Task: estimate the DD-r2SCANH result for SrInAlF6 in P312.
Answer: calculated smallest direct gap 7.050 eV

Task: estimate the r²SCAN result for V3AlC in Cmcm.
Answer: field gradient Vzz (Al) 2.36 ×10²¹ V/m², field gradient's asymmetry (Al) 0.89, quadrupole coupling size (Al) 8.37 MHz, highest NQR line (Al) 2.26 MHz, field gradient Vzz (C) 0.59 ×10²¹ V/m² and field gradient's asymmetry (C) 0.06

In experiments on unstrained CsHgSe3Y (Cmcm), the band gap is 2.54 eV (single crystal, (001) face, single-crystal optical absorption).
Q: What does HSE06 give for orthorhombic CsHgSe$_3$Y in Cmcm (uniaxial [010] strain of +0.75%)?
A: The calculated smallest direct gap is 2.357 eV, the energy relative to the unstrained cell is 0.132 meV/atom and the uniaxial stress, positive in tension is 0.204 GPa.

Q: What does r²SCAN give for Cl-site Se in cubic Cl$_6$LiLuRb$_2$ in Fm$\bar{3}$m (8.33% Se substitution) (remark: doubtful)?
A: The largest spin moment on one atom is 0.597 μB.

Task: estimate the r2SCAN+rVV10 result for rhombohedral InSe$_3$Y in R3m.
Answer: elastic constant (C11) 77.3 GPa, elastic constant (C12) 29.6 GPa, elastic constant (C13) 20.9 GPa, elastic constant (C33) 44.2 GPa, elastic constant (C44) 10.3 GPa and elastic constant (C14) 0.9 GPa

Experiment gives GeTe (R3m) a shear modulus of 23.4 GPa (ultrasonic pulse-echo time of flight) and a Young's modulus of 50.9 GPa (resonant ultrasound spectroscopy at room temperature).
Q: What does r2SCAN+rVV10 give for orthorhombic GeTe in Pnma?
A: The shear modulus is 14 GPa and the Young's modulus is 36 GPa.

Task: estimate the r2SCAN+rVV10 with HSE06 band edges result for a missing Cl atom in orthorhombic Cl$_9$Cs$_5$Nb$_2$S$_4$ in Immm (8l site at (0, 0.25, 0.13)).
Answer: zero phonon line (hole capture at charge -1) 1.40 eV and classical barrier to nonradiative capture (hole capture at charge -1) 0.05 eV

Q: What does r²SCAN give for monoclinic BaF$_{10}$Zr$_2$ in C2/c?
A: The isochoric specific heat at 298 K is 0.537 J/(g K).

Task: estimate the r2SCAN+rVV10 with HSE06 band edges result for the Ga self-interstitial in cubic AlGa$_7$Sb$_8$ in F$\bar{4}$3m (in the growth limit that most favours this defect) (remark: further charges may be stable).
Answer: formation energy with Fermi level at valence band top (charge +1) 1.21 eV and formation energy with Fermi level at valence band top (charge 0) 2.13 eV

Task: estimate the HSE06 result for Ba2NiPt6Si in R-3m.
Answer: calculated band gap 0.00 eV

Task: estimate the r²SCAN result for MgLa2Y in P4mm (+1.6% biaxial strain in the (001) plane, other dimensions held).
Answer: density of states within about 0.2 eV of the Fermi level 1.310 states/eV per atom, mean Fermi velocity 2.792 10⁵ m/s, energy relative to the unstrained cell 3.450 meV/atom and mean in-plane stress, positive in tension 0.997 GPa

Task: estimate the PET-OMat-S (machine-learned potential) result for cubic KPSr in F$\bar{4}$3m.
Answer: lowest optical phonon at the zone centre (negative if imaginary) 128.7 cm⁻¹, mean lattice thermal conductivity at 300 K 2.960 W/(m K) and mean lattice thermal conductivity at 300 K with a single isotope of each element 2.970 W/(m K)

Q: What does r²SCAN give for Ti2Mo2Rh in I4/mmm?
A: The mean Bader basin volume (Ti) is 9.9 Å³, the mean Bader basin volume (Mo) is 17.8 Å³ and the mean Bader basin volume (Rh) is 20.9 Å³.

Task: estimate the r2SCAN+rVV10 result for RuAl(110) on SrO(001) (rock salt structure) (remark: this method failed a lab check: a work of adhesion's change between two substrates).
Answer: work of separation 1.17 J/m², work of adhesion (at most twice the metal's surface energy) 1.17 J/m² and contact angle 125 degrees

Task: estimate the LDA result for monoclinic AgGaS$_3$Zn in Cm ((001) in-plane biaxial strain of +2%).
Answer: mean electron effective mass 0.12 m_e

Q: What does HSE06 give for a pair made of Al-site Mg and an interstitial H atom in rhombohedral perovskite AlLaO$_3$ (remark: a level of Mg_Al–H_i may be missing)?
A: The net spin moment (charge +2) is 2 μB, the net spin moment (charge +1) is 1 μB, the net spin moment (charge 0) is 0 μB and the net spin moment (charge -2) is 0 μB.

Task: estimate the r2SCAN+rVV10 result for hexagonal Zr (0001) grown on trigonal Ge$_2$Sb$_2$Te$_5$ (0001) (remark: this method failed a lab check: work of separation).
Answer: work of separation 1.99 J/m²

Task: estimate the r²SCAN result for InGa2AlO6 in P63/mcm.
Answer: calculated least direct gap 2.72 eV

Q: What does r²SCAN give for Ti2TaAl in I4/mmm?
A: The density is 7.49 g/cm³, the cohesive energy is 5.43 eV/atom and the states at Fermi level is 0.835 per eV per atom.

Task: estimate the r²SCAN result for monoclinic BiNa$_3$O$_4$ in P2/c.
Answer: electronic permittivity 3.64, ionic permittivity 7.13, refractive index 1.91, birefringence 0.215, reflectance below the gap 0.097 and electronic polarisability 11.6 Å³ per formula unit

Task: estimate the r²SCAN result for Mn2AsTe in P-6m2.
Answer: field gradient Vzz (Mn) -0.80 ×10²¹ V/m², field gradient's asymmetry (Mn) 0.55, quadrupole coupling size (Mn) 6.37 MHz, highest NQR line (Mn) 1.82 MHz, field gradient Vzz (As) -3.43 ×10²¹ V/m² and field gradient's asymmetry (As) 0.04

Task: estimate the r²SCAN result for monoclinic AuSiY$_2$ in P2$_1$/m.
Answer: formation energy -0.89 eV/atom

Task: estimate the r²SCAN result for cubic CaMgSrZn in F$\bar{4}$3m.
Answer: volume 30.3 Å³/atom

Q: What does r²SCAN give for FeCo2Ga in Fm-3m?
A: The density of states within about 0.2 eV of the Fermi level is 0.385 states/eV per atom, the mean Fermi velocity is 5.007 10⁵ m/s, the spin polarisation near the Fermi level is -4.61 % and the largest spin moment on one atom is 2.914 μB.